DFT results

When tetragonal Mn2PdFe9 in #123 is calculated with PBEsol, the volume is 11 Å³ per atom.
We ran MACE-MPA-0 (machine-learned potential) on orthorhombic La2NiCuSi4 in #38 and found that its volume is 18 Å³ per atom.
When triclinic KHg2InF8 in #2 is calculated with r2SCAN, the volume is 15 Å³ per atom.
When monoclinic Y2ZnGeO6 in #14 is calculated with r2SCAN, the volume is 13 Å³ per atom.
We ran r2SCAN on tetragonal Nb7V in #139 and found that its volume is 17 Å³ per atom.
We ran PBEsol on Li2GeSe2Te in Imm2 (-1.5% biaxial strain in the (001) plane) and found that its volume is 25 Å³ per atom.
When stannite Cu2CdSiTe4 in #121 is calculated with PBEsol, the volume is 27 Å³ per atom.
When gamma-Mo4O11 in #62 is calculated with HSE06, the volume is 15 Å³ per atom. Measurements on it find a volume of 15.04 Å³/atom (diffraction).